LaScAl (space group P4/nmm) | r²SCAN | Sc NQCC (absolute value) 3.21 MHz | highest nuclear quadrupole resonance frequency of scandium 0.687 MHz | aluminum electric field gradient (Vzz) -1.71 ×10²¹ V/m² | Al-site field-gradient asymmetry parameter 0.00 | Al NQCC (absolute value) 6.07 MHz | highest nuclear quadrupole resonance frequency of aluminum 1.82 MHz
Ni3Sc2Si (space group P6_3/mmc) | r²SCAN | resistivity–mean free path product along the worst axis 25.1 ×10⁻¹⁶ Ω m²
Ga2SeS5 (space group P1) | r2SCAN+rVV10 | enthalpy of formation -0.34 eV/atom
TiAlSi (space group Cmcm) | PET-OMAD-S (machine-learned potential) | shear modulus (VRH average) 80.51 GPa | polycrystalline Young's modulus (Hill) 196.5 GPa | νH 0.220 | polycrystalline longitudinal elastic wave velocity vl 7.606 km s⁻¹ | vt (polycrystal) 4.557 km s⁻¹ | Debye temperature from elastic constants 612.8 K
Al2CuTi3C (space group Fd-3m) | r²SCAN | spectral position of the reflectivity minimum 420 nm | reflectivity at the bottom of the spectral dip 45 %
2H-MoTe2, [1-100] axis strained uniaxially by -1.5% | r2SCAN+rVV10 (remark: without LO-TO splitting) | highest optical phonon frequency at Γ 294 cm⁻¹ [measured: unstrained MoTe2 (P63/mmc): highest zone-centre phonon = 290 cm⁻¹ (micro-Raman)]
TlGa3I4 (space group Cmmm) | r2SCAN+rVV10 | n-type DOS effective mass 0.43 m₀ | NC (300 K) 7.2e+18 cm^-3 | energy separation to the next conduction band 0.02 eV | valence-band hole effective mass 0.29 m₀ | valence-band density-of-states effective mass 0.34 m₀ | effective density of states at the valence band edge at room temperature 5.1e+18 cm^-3
Ti3CN2 (space group Immm) | PBEsol+DMFT at 600 K | smaller of the magnetic-ion shares of the valence and conduction band edge states in DMFT, taken as 0 when no gap exists or a wide band sets it 0.00 %
ZnSiPBi (space group Cc) | HSE | enthalpy of formation -0.05 eV/atom
ZrIr2Si (space group Cmcm) | r²SCAN | enthalpy of formation -1.01 eV/atom
fergusonite NbYO4 (space group C2/c), chlorine-for-oxygen substitution, 8f site at (0.16, 0.29, 0.66) | r2SCAN with HSE06 band edges (remark: further charges may be stable) | PL band width W(300 K) for hole capture by the 0 state 0.64 eV
C13H10ClNO2 (space group P-1) | r2SCAN+rVV10 | nearest-neighbour C–Cl distance 1.74 Å
Al2BaTe4 (space group P4/nbm), tellurium vacancy, at the defect's most favorable μ limit | r2SCAN+rVV10 with HSE06 band edges (remark: further charges may be stable) | formation energy (EF = Eg/2) 1.80 eV
Pd9AuAl2 (space group P4/mmm) | r²SCAN | shear elastic modulus 44.5 GPa | Young's modulus E 123 GPa | Poisson's ratio ν 0.39 | crystallographic density Dx 11.3 g/cc | B 180 GPa | universal anisotropy index A^U 2.2
Pt9Cr2V (space group P4/mmm) | r²SCAN | shear elastic modulus 100 GPa | Young's modulus E 265 GPa | Poisson's ratio ν 0.32 | crystallographic density Dx 17.9 g/cc | B 244 GPa | universal anisotropy index A^U 0.18
La2Rh6B (space group Fm-3m) | r²SCAN | defect-free London length λL calculated with r2SCAN, including the spin-orbit correction if any 43 nm | clean-limit coherence length (r2SCAN, with any SOC correction) 2230 nm | electron–phonon coupling constant times mean square phonon energy (r2SCAN, including any spin–orbit correction) 132 meV² | logarithmic average phonon frequency ω_log 14.5 meV